First-principles data

According to r2SCAN+rVV10, PbGe2S3 (No. 14) (remark: without LO-TO splitting) has a maximum zone-center phonon frequency (no LO-TO splitting) of 329 cm-1.

At the GGA-PBEsol level, anatase titanium dioxide (No. 141) ((110) biaxial strain, ε = +4.5%) shows a lowest ω_opt(Γ) (< 0 if imaginary) of 106.8 cm-1, a mean phonon thermal conductivity κ_ph at a temperature of 300 K of 6.071 W/(m K), a κ_lat ⊥ c at 300 K of 7.230 W/(m K), a c-axis lattice thermal conductivity at 300 K of 3.754 W/(m K) and a direction-averaged lattice contribution to the thermal conductivity at 300 K with every element isotopically pure of 6.082 W/(m K). In the lab, TiO2 (I41/amd) shows a thermal conductivity of 13.9 W/(m K) (film, 345 nm, in the basal plane, 295 K, beam-offset time-domain thermoreflectance) and a thermal conductivity of 4.3 W/(m K) (film, 345 nm, along c, 295 K, time-domain thermoreflectance). In the lab, TiO2 (anatase, I41/amd) shows a thermal conductivity of 5.7 W/(m K) (300 nm polycrystalline sputtered film, through-thickness, electrical conductivity below 3 S/m, pulsed light heating thermoreflectance).